At the r2SCAN meta-GGA level, Pd15Fe4Te (P4/mmm) shows a calculated band gap with SOC of 0.00 eV.

According to r2SCAN meta-GGA, Mo2ScYC3 (Cm) has an electron occupation of the 4d subshell per yttrium atom of 2.0, an electron occupation of the 3d subshell per scandium atom of 1.7, a Sc 3d-band center vs. E_F (occupied states) of -2.48 eV, an electron occupation of the 4d subshell per molybdenum atom of 5.0, a Mo 4d-band center vs. E_F (occupied states) of -3.38 eV and an electron occupation of the 2p subshell per carbon atom of 3.2.

According to Boltzmann equation in PET-OMat, on a structure that the potential relaxed and DFT didn't, TbSCl (P2_1/c) (temperature: 300) has an isotropic average of the lattice thermal conductivity κ_l at 300 K from MLP-based BTE calculations of 2.06 W/m-K, a lattice thermal conductivity (LTC) along the highest-LTC direction, MLFF-based BTE, 300 K of 2.73 W/m-K, a lowest directional lattice thermal conductivity at 300 K from the Boltzmann transport equation with a machine-learning interatomic potential of 1.49 W/m-K, a κ_ph anisotropy ratio (max/min, 300 K, MLFF + BTE) of 1.84, a MLIP-BTE average κ_lat at 300 K with no isotope scattering of 2.08 W/m-K and an average phonon linewidth as a percentage of frequency at 300 K from a BTE calculation with a machine learning potential (MLP) of 2.80 %.

According to DFT (PBEsol), ordered BeGeP1.5As0.5 (C2) (remark: doubtful) has a mean high-frequency relative permittivity of 11.35 and a n_avg (long-wavelength limit, mean over directions) of 3.368.

According to DFT (PBEsol), InAu2BS4 (I-4) has a mean atomic volume of 19.3 Å³/atom.

According to r2SCAN+U, MoF3 (molybdenum(III) fluoride) (Pm-3m) has a Pugh's ductility index (B/G) of 2.74, a v_l of 6.44 km s⁻¹, a transverse acoustic velocity of 3.19 km s⁻¹, an average sound speed v_avg of 3.58 km s⁻¹, a Debye temp. of 412 K and a minimum lattice thermal conductivity of 1.1 W/m-K.

According to r2SCAN+rVV10, the P4/mcc NbTe4(100)/P6_3/mmc Zr(10-10) interface has a work of separation (WoS) of 2.49 J m⁻², a shortest nearest-neighbor distance across the interface of 2.76 Å and a ΔΦ (NbTe4 relative to Zr) of 1.01 eV.

At the r2SCAN meta-GGA level, Y2Fe5B4 (Fmmm) shows an on-site magnetic moment m_Y of -0.08 μ_B.

At the r2SCAN meta-GGA level, Cr8VTa3 (P3m1) shows an unscreened Drude plasma energy of 3.09 eV, a minimum principal-axis bare plasma energy ħω_p,min of 2.99 eV, a lowest-energy plasmon of 10.22 eV, an opaque-surface solar absorptance α_sol of 38 %, a VLT (10 nm film) of 10 % and a hyperbolic bandwidth of 0.00 eV.

At the HSE06 hybrid DFT level, AuAg2CsTe2 (C2/m) shows a calculated energy band gap of 1.08 eV.

Experiment gives Na3Bi (6-layer polytype, P63/mmc) a band gap of 0.07 eV (film, 4 layers, 4.5 K, scanning tunnelling spectroscopy). At the HSE06 hybrid DFT level, hexagonal Na3Bi (P63/mmc) shows a calculated energy band gap of 0.25 eV.

At the r2SCAN+rVV10 level, Ba3P2S8 (barium tetrathiophosphate) (R-3m) shows an energy above hull (E_hull) of 41 meV atom⁻¹, an energy of cohesion of 4.43 eV/atom and a ρ of 3.72 g/cm3.

According to r2SCAN meta-GGA, Ru2FeTa (Fm-3m) has a G-modulus of 122 GPa, an E-modulus of 315 GPa, a Poisson ratio of 0.29, a ρ of 12.5 g/cm3, a bulk modulus B of 254 GPa and a universal anisotropy of 0.00.

According to DFT (PBEsol), Ni7Co2MoW2 (C2/m) has a mean atomic volume of 11.4 Å³/atom.

According to r2SCAN meta-GGA, Ni2In-type NiMnGe has an elastic constant C11 of 267 GPa, an elastic constant C12 of 123 GPa, an elastic constant C13 of 77.0 GPa, an elastic constant C33 of 186 GPa and an elastic constant C44 of 59.1 GPa.

At the vdW-DF3-opt1 level, PbTa2 (I4/mmm) shows a formation energy from the elements of 0.28 eV/atom.